Calculated properties

With r2SCAN, we obtain for BaMg2V2O8 (I41/acd) (at 300 K) an a-axis lattice thermal conductivity of 2.4 W/(m·K), a lattice thermal conductivity along the b axis of 2.4 W/(m·K) and a lattice thermal conductivity along the c axis of 4.4 W/(m·K). Calculations on zinc indium sulfide (Zn5In2S8) (I-4m2, No. 119) (calculated at 300 K) with r2SCAN yield an a-axis lattice thermal conductivity of 9.7 W/(m·K), a lattice thermal conductivity along the b axis of 9.7 W/(m·K) and a lattice thermal conductivity along the c axis of 10 W/(m·K). With r2SCAN, we obtain for strontium cadmium iridium oxide (Sr3CdIrO6) (R-3c, No. 167) (calculated at 600 K) a lattice thermal conductivity κ_L of 2.2 W/(m·K), a lattice thermal conductivity κ_l in the absence of isotopic disorder of 2.2 W/(m·K), a lattice thermal conductivity including grain-boundary scattering (100 nm grains) of 1.9 W/(m·K), a lattice thermal diffusivity of 0.78 mm²/s, a heat capacity at constant volume (C_v) of 2.79 MJ/(m³ K) and a heat-capacity-weighted anharmonic linewidth-to-frequency ratio in percent of 6.1. With r2SCAN, we obtain for ZnGa4As4S (R3m) (at 600 K) a lattice thermal conductivity κ_L of 9.2 W/(m·K), a lattice thermal conductivity κ_l in the absence of isotopic disorder of 9.3 W/(m·K), a lattice thermal conductivity including grain-boundary scattering (100 nm grains) of 5.0 W/(m·K), a lattice thermal diffusivity of 5.0 mm²/s, a heat capacity at constant volume (C_v) of 1.83 MJ/(m³ K) and a heat-capacity-weighted anharmonic linewidth-to-frequency ratio in percent of 2.3. Calculations on Rb2Cu2TiS4 (P42/mcm) (at 600 K) with r2SCAN yield a lattice thermal conductivity κ_L of 0.95 W/(m·K), a lattice thermal conductivity κ_l in the absence of isotopic disorder of 0.95 W/(m·K), a lattice thermal conductivity including grain-boundary scattering (100 nm grains) of 0.83 W/(m·K), a lattice thermal diffusivity of 0.54 mm²/s, a heat capacity at constant volume (C_v) of 1.75 MJ/(m³ K) and a heat-capacity-weighted anharmonic linewidth-to-frequency ratio in percent of 6.0. Calculations on MgCoF4 (I41md) (at 300 K) with r2SCAN+U yield an a-axis lattice thermal conductivity of 9.1 W/(m·K), a lattice thermal conductivity along the b axis of 9.1 W/(m·K) and a lattice thermal conductivity along the c axis of 13 W/(m·K). With r2SCAN+rVV10, we obtain for Cu2MgSiTe3S (Cm, No. 8) (calculated at 600 K) an a-axis lattice thermal conductivity of 2.4 W/(m·K), a lattice thermal conductivity along the b axis of 2.1 W/(m·K) and a lattice thermal conductivity along the c axis of 2.1 W/(m·K). With r2SCAN+U, we obtain for NiCo2SiO4 (Cm, No. 8) (calculated at 300 K) a lattice thermal conductivity κ_L of 8.2 W/(m·K), a lattice thermal conductivity κ_l in the absence of isotopic disorder of 8.2 W/(m·K), a lattice thermal conductivity including grain-boundary scattering (100 nm grains) of 5.6 W/(m·K), a lattice thermal diffusivity of 3.0 mm²/s, a heat capacity at constant volume (C_v) of 2.74 MJ/(m³ K) and a heat-capacity-weighted anharmonic linewidth-to-frequency ratio in percent of 1.9. Calculations on BiMnSe2Br (Pnma, No. 62) (calculated at 300 K) with r2SCAN+rVV10 yield an a-axis lattice thermal conductivity of 0.94 W/(m·K), a lattice thermal conductivity along the b axis of 1.6 W/(m·K) and a lattice thermal conductivity along the c axis of 0.71 W/(m·K). With r2SCAN+U, we obtain for Mg14NiVO16 (P4/mmm) (at 600 K) a lattice thermal conductivity κ_L of 15 W/(m·K), a lattice thermal conductivity κ_l in the absence of isotopic disorder of 16 W/(m·K), a lattice thermal conductivity including grain-boundary scattering (100 nm grains) of 8.9 W/(m·K), a lattice thermal diffusivity of 3.8 mm²/s, a heat capacity at constant volume (C_v) of 4.10 MJ/(m³ K) and a heat-capacity-weighted anharmonic linewidth-to-frequency ratio in percent of 2.0. Calculations on chrome carbide (Pnma, No. 62) (calculated at 300 K) with r2SCAN (remark: metallic, and in good metals electrons carry most of the heat; the lattice part leaves out scattering by electrons, so may be too high) yield an a-axis lattice thermal conductivity of 12 W/(m·K), a lattice thermal conductivity along the b axis of 26 W/(m·K) and a lattice thermal conductivity along the c axis of 11 W/(m·K). As measured, it has a thermal conductivity of 0.188 W/(cm K) and a thermal conductivity of 19.2 W/(m K) (Cr3C2 type). Calculations on ordered GaSb0.5P0.5 (I-42d, No. 122) (calculated at 600 K) with r2SCAN yield a lattice thermal conductivity κ_L of 12 W/(m·K), a lattice thermal conductivity κ_l in the absence of isotopic disorder of 12 W/(m·K), a lattice thermal conductivity including grain-boundary scattering (100 nm grains) of 5.3 W/(m·K), a lattice thermal diffusivity of 7.1 mm²/s, a heat capacity at constant volume (C_v) of 1.68 MJ/(m³ K) and a heat-capacity-weighted anharmonic linewidth-to-frequency ratio in percent of 1.2. With r2SCAN+U, we obtain for MgFeV(P2O7)2 (P1) (at 300 K) a lattice thermal conductivity κ_L of 3.0 W/(m·K), a lattice thermal conductivity κ_l in the absence of isotopic disorder of 3.0 W/(m·K), a lattice thermal conductivity including grain-boundary scattering (100 nm grains) of 2.3 W/(m·K), a lattice thermal diffusivity of 1.4 mm²/s, a heat capacity at constant volume (C_v) of 2.14 MJ/(m³ K) and a heat-capacity-weighted anharmonic linewidth-to-frequency ratio in percent of 2.1. With r2SCAN, we obtain for chromium vanadium sulfide (Cr2VS4) (Cm, No. 8) (calculated at 300 K) an a-axis lattice thermal conductivity of 9.8 W/(m·K), a lattice thermal conductivity along the b axis of 13 W/(m·K) and a lattice thermal conductivity along the c axis of 10 W/(m·K). With r2SCAN+rVV10, we obtain for TaO2I (Cmcm, No. 63) (calculated at 600 K) a lattice thermal conductivity κ_L of 5.9 W/(m·K), a lattice thermal conductivity κ_l in the absence of isotopic disorder of 5.9 W/(m·K), a lattice thermal conductivity including grain-boundary scattering (100 nm grains) of 4.7 W/(m·K), a lattice thermal diffusivity of 2.9 mm²/s, a heat capacity at constant volume (C_v) of 2.04 MJ/(m³ K) and a heat-capacity-weighted anharmonic linewidth-to-frequency ratio in percent of 3.8. Calculations on 4H-tin(IV) selenide (calculated at 300 K) with r2SCAN+rVV10 yield a lattice thermal conductivity κ_L of 7.0 W/(m·K), a lattice thermal conductivity κ_l in the absence of isotopic disorder of 7.1 W/(m·K), a lattice thermal conductivity including grain-boundary scattering (100 nm grains) of 4.6 W/(m·K), a lattice thermal diffusivity of 4.6 mm²/s, a heat capacity at constant volume (C_v) of 1.51 MJ/(m³ K) and a heat-capacity-weighted anharmonic linewidth-to-frequency ratio in percent of 1.5. In the lab, SnSe2 (P-3m1) shows a thermal conductivity of 6.9 W/(m K) (single crystal, in the basal plane, 300 K, laser flash). Calculations on Ca2GaNbO6 (P21/c) (at 300 K) with r2SCAN yield a lattice thermal conductivity κ_L of 5.7 W/(m·K), a lattice thermal conductivity κ_l in the absence of isotopic disorder of 5.7 W/(m·K), a lattice thermal conductivity including grain-boundary scattering (100 nm grains) of 4.3 W/(m·K), a lattice thermal diffusivity of 2.0 mm²/s, a heat capacity at constant volume (C_v) of 2.83 MJ/(m³ K) and a heat-capacity-weighted anharmonic linewidth-to-frequency ratio in percent of 2.3. With r2SCAN, we obtain for gallium aluminum oxide (GaAlO3) (Pna21, No. 33) (calculated at 300 K) an a-axis lattice thermal conductivity of 4.8 W/(m·K), a lattice thermal conductivity along the b axis of 4.0 W/(m·K) and a lattice thermal conductivity along the c axis of 4.3 W/(m·K). With r2SCAN, we obtain for Ba2AlTaO6 (R-3m) (at 600 K) a lattice thermal conductivity κ_L of 2.7 W/(m·K), a lattice thermal conductivity κ_l in the absence of isotopic disorder of 2.7 W/(m·K), a lattice thermal conductivity including grain-boundary scattering (100 nm grains) of 2.3 W/(m·K), a lattice thermal diffusivity of 0.95 mm²/s, a heat capacity at constant volume (C_v) of 2.87 MJ/(m³ K) and a heat-capacity-weighted anharmonic linewidth-to-frequency ratio in percent of 4.4. With r2SCAN, we obtain for LiUO2(BO3) (P21/c) (at 300 K) an a-axis lattice thermal conductivity of 2.1 W/(m·K), a lattice thermal conductivity along the b axis of 3.0 W/(m·K) and a lattice thermal conductivity along the c axis of 4.6 W/(m·K). Calculations on ordered ZnGeAs1.5P0.5 (C2, No. 5) (calculated at 600 K) with r2SCAN yield a lattice thermal conductivity κ_L of 8.7 W/(m·K), a lattice thermal conductivity κ_l in the absence of isotopic disorder of 8.8 W/(m·K), a lattice thermal conductivity including grain-boundary scattering (100 nm grains) of 4.5 W/(m·K), a lattice thermal diffusivity of 4.7 mm²/s, a heat capacity at constant volume (C_v) of 1.86 MJ/(m³ K) and a heat-capacity-weighted anharmonic linewidth-to-frequency ratio in percent of 1.9. With r2SCAN, we obtain for calcium iridium oxide (Ca3IrO6) (R-3, No. 148) (calculated at 300 K) an a-axis lattice thermal conductivity of 7.7 W/(m·K), a lattice thermal conductivity along the b axis of 7.7 W/(m·K) and a lattice thermal conductivity along the c axis of 7.1 W/(m·K). With r2SCAN, we obtain for SrAl2Sb2O7 (R32, No. 155) (calculated at 300 K) a lattice thermal conductivity κ_L of 4.0 W/(m·K), a lattice thermal conductivity κ_l in the absence of isotopic disorder of 4.0 W/(m·K), a lattice thermal conductivity including grain-boundary scattering (100 nm grains) of 2.8 W/(m·K), a lattice thermal diffusivity of 2.1 mm²/s, a heat capacity at constant volume (C_v) of 1.89 MJ/(m³ K) and a heat-capacity-weighted anharmonic linewidth-to-frequency ratio in percent of 1.7. Calculations on GeAs2O7 (P-1, No. 2) (calculated at 600 K) with r2SCAN yield an a-axis lattice thermal conductivity of 4.4 W/(m·K), a lattice thermal conductivity along the b axis of 3.1 W/(m·K) and a lattice thermal conductivity along the c axis of 2.7 W/(m·K).